DFT results

r2SCAN gives Cu3Zn [I4/mmm] a plasma frequency of 9.40 eV, a root-mean-square Fermi velocity of 12.1 ×10⁵ m/s, a figure of merit ρ0λ of 6.77 ×10⁻¹⁶ Ω m², an ωp,min of 9.28 eV, an ωp,max of 9.64 eV and a resistivity–mean free path product along the best axis of 6.45 ×10⁻¹⁶ Ω m².
r2SCAN, without spin-orbit coupling, over all directions predicts that CdIn2GeN4 [I-42m] has a me* of 0.08 m₀.
r2SCAN+SOC gives holes in RhTeCl [C2/m] (remark: The undoped crystal's own electrons and holes change the coefficient by 10 μV/K or more up to 10¹⁸ per cm³ at 600 K and up to 10¹⁹ at 900 K, and the second set's often at heavier doping and lower temperature too. Those values, of which some even have their sign reversed, hang on the gap, and on giving electrons and holes the same relaxation time. r2SCAN usually makes a gap too narrow. HSE06 gives these bands a gap of 1.63 eV) a peak relaxation-time-normalized power factor at 300 K of 14 ×10¹⁰ W/(m K² s), a peak relaxation-time-normalized power factor at 600 K of 30 ×10¹⁰ W/(m K² s) and a peak relaxation-time-normalized power factor at 900 K of 40 ×10¹⁰ W/(m K² s).
In the lab, HfCoSb (F-43m) shows a Young's modulus of 192 GPa (sound velocities). HSEsol predicts that half-Heusler HfCoSb [F-43m] has an aggregate shear modulus of 100 GPa, an isotropic modulus of elasticity E of 251 GPa, a ν (polycrystalline) of 0.252, an elastic tensor component C11 of 330 GPa, an elastic tensor component C12 of 87.2 GPa and an elastic tensor component C13 of 87.2 GPa.
r2SCAN predicts that Gd6SeO12 [R-3] has a max. atomic-sphere spin moment ms of 6.82 μ_B.
PBEsol gives LaY5As6 [C2/m] a density of states within about 0.4 eV of the Fermi energy of 0.126 states/eV per atom.
Measurements on BiTeI (P3m1) find a highest zone-centre phonon of 150 cm⁻¹ (trigonal layered ambient-pressure phase, single crystal, polarised Raman spectroscopy). revPBE+D3 predicts that BiTeI [P3m1] (remark: without LO-TO splitting) has a maximum zone-center phonon frequency (no LO-TO splitting) of 154 1/cm.
PBEsol+D3 gives C6H10Se6 [C2] (at 6 GPa) a calculated VBM–CBM gap of 0.73 eV.
r2SCAN predicts that BaPdZnGa2 [I-4m2] has a shortest Pd–Ga bond length of 2.58 Å, a shortest Zn–Ga bond length of 2.58 Å and a shortest Ba–Pd bond length of 3.46 Å.
HSE06+SOC gives free carriers (electrons) in Nb2PdS6 [C2/m] a Seebeck coefficient S at T = 300 K and doping concentration 1e+18 cm⁻³ of -26 uV/K, a Seebeck coefficient S at T = 300 K and doping concentration 1e+19 cm⁻³ of -52 uV/K, a Seebeck coefficient S at T = 300 K and doping concentration 1e+20 cm⁻³ of -152 uV/K and a Seebeck coefficient S at T = 300 K and doping concentration 1e+21 cm⁻³ of -29 uV/K.
r2SCAN+rVV10 gives Sn3Ge2Te5 [R3m] a volume per atom of 30.2 Å3/atom.
r2SCAN gives ordered Mg0.5Zn0.5O [I-42d] a magnesium electric field gradient (Vzz) of -0.087 ×10²¹ V/m², a ηQ(Mg) of 0.00, an absolute value of the nuclear quadrupole coupling constant of magnesium of 0.420 MHz, a highest-frequency Mg NQR line of 0.126 MHz, a zinc electric field gradient (Vzz) of -0.09 ×10²¹ V/m² and a ηQ(Zn) of 0.00.
r2SCAN gives Ag2HgSiS4 [I-42m] a calculated density of 5.31 g/cc, an energy relative to competing phases of 11 meV/atom and a cohesive energy of 3.24 eV per atom.
r2SCAN predicts that V2GaSn2 [Cmce] has a G of 69 GPa and a modulus of elasticity in tension of 169 GPa.
a learned potential predicts that amorphous 78SiO2·22La2O3 has a mass density (ρ) of 3.840 g/cc, an atomic number density of 67.133 atoms/nm³ and a mean cation coordination number of 5.105.
r2SCAN+rVV10 gives C5H4MgN2O5 [P21] (remark: without LO-TO splitting) a maximum zone-center phonon frequency (no LO-TO splitting) of 3532 1/cm.
DD-r2SCANH with spin-orbit coupling predicts that ZnSn2O3 [Imm2] has a calculated VBM–CBM gap of 2.75 eV.
PET-OMAD-S (machine-learned potential) predicts that Sb2InSn [P4/mmm] has a B0 of 54 GPa.
r2SCAN gives Pd8Ga2Sb [C2/m] a density of states at the Fermi level with spin-orbit coupling of 0.39 per eV per atom.
r2SCAN predicts that Sc4P3Se [Cmmm] has a width of the hyperbolic frequency range of 0.00 eV and a mean imaginary dielectric constant ε₂ due to interband transitions at wavelengths of 800 to 2500 nm of 2.9.
r2SCAN gives electron self-trapping in BaSn2O3 [C2/c] (remark: no self-trapped carrier was found) a polaron self-trapping energy of 0.00 eV.
r2SCAN+rVV10 gives amorphous 43.9Al2O3·44.6MgO·11.5SiO2 (remark: a learned potential made the glass) a vibrational specific heat (harmonic, T = 500 K) of 1.03 J/g·K and a vibrational specific heat (harmonic, T = 600 K) of 1.08 J/g·K.
r2SCAN predicts that La6Co2Al [Immm] has a reflectivity at 450 nm of 59 %, a reflectivity at 550 nm of 59 %, a reflectivity at 633 nm of 60 % and a reflectivity at 650 nm of 60 %.
r2SCAN predicts that Sc6TeO12 [R-3] has a shortest Te–O bond length of 1.92 Å and a shortest Sc–O bond length of 2.04 Å.